Computed values

Ca3Mg2Ag (space group P4/mmm); r2SCAN meta-GGA; compression modulus 30 GPa
rhombohedral Sc₈As₃P₃S (space group No. 166); r2SCAN meta-GGA; compression modulus 92 GPa
monoclinic BaMgZn (space group No. 12); r2SCAN meta-GGA; compression modulus 24 GPa
LaZrZn17 (space group R3m); r2SCAN meta-GGA; compression modulus 99 GPa
orthorhombic CuSb₂ (space group No. 58); DFT (PBEsol); compression modulus 79 GPa
monoclinic Ba₂SrB₂S₆ (space group No. 12); r2SCAN+rVV10; compression modulus 43 GPa
GaGeCN (space group R3m); r2SCAN meta-GGA; compression modulus 191 GPa
tetragonal Sr₂PdNi₃As₄ (space group No. 115); MACE-MPA-0 (machine-learned potential); compression modulus 81 GPa
monoclinic InAl₂Se₃ (space group No. 12); rVV10; compression modulus 26 GPa
monoclinic Y₂Co₂Si₂C (space group No. 12); r2SCAN meta-GGA; compression modulus 127 GPa
cubic CoP₃ (space group No. 204); BLYP; compression modulus 122 GPa; vs experiment: bulk modulus = 152 GPa (skutterudite)
tetragonal MgGaRhO₄ (space group No. 91); r2SCAN meta-GGA; compression modulus 186 GPa
tetragonal BaLa₂MnS₅ (space group No. 140); r2SCAN meta-GGA; compression modulus 59 GPa
monoclinic Mn₄GeSi₃ (space group No. 6); r2SCAN meta-GGA; compression modulus 91 GPa
Pd9Te4 (space group P21/c); r2SCAN meta-GGA; compression modulus 108 GPa
trigonal Pd₉AlSn₂ (space group No. 164); DFT (PBEsol); compression modulus 184 GPa
rhombohedral Bi₄Te₃S₃ (space group No. 160); r2SCAN+rVV10; compression modulus 32 GPa
tetragonal CsPb2Br5 (space group I4/mcm); DFT (PBE); compression modulus 12 GPa; vs experiment: bulk modulus = 11.5 GPa (tetragonal layered, high-pressure diffraction)
monoclinic BaSrSiO₄ (space group No. 11); r2SCAN+rVV10; compression modulus 55 GPa
Gd6IrO12 (space group R-3); r2SCAN meta-GGA; compression modulus 149 GPa
orthorhombic InGa₂Al₂Sb₅ (space group No. 44); PET-OMAD-S (machine-learned potential); compression modulus 48 GPa
orthorhombic Zr₂ZnGa₂ (space group No. 43); r2SCAN meta-GGA; compression modulus 121 GPa
monoclinic Ni₅SiO₈ (space group No. 12); r2SCAN+U; compression modulus 195 GPa
orthorhombic CuAlHfS₄ (space group No. 74); r2SCAN meta-GGA; compression modulus 92 GPa
rhombohedral SrGeF₆ (space group No. 166); PET-MAD-S 1.6 (machine-learned potential); compression modulus 66 GPa
KMnSb (space group P4/nmm); r2SCAN+rVV10; compression modulus 28 GPa
orthorhombic ZnMnGeO₄ (space group No. 62); r2SCAN+U; compression modulus 128 GPa
tetragonal LaPdAlN (space group No. 129); r2SCAN meta-GGA; compression modulus 122 GPa
tetragonal KPb (space group No. 142); r2SCAN meta-GGA; compression modulus 13 GPa
VPd3Au2 (space group Cmmm); r2SCAN meta-GGA; compression modulus 168 GPa
MgZn4Se5 (space group I-4); r2SCAN meta-GGA; compression modulus 62 GPa
trigonal SrAgRhF₆ (space group No. 149); r2SCAN meta-GGA; compression modulus 60 GPa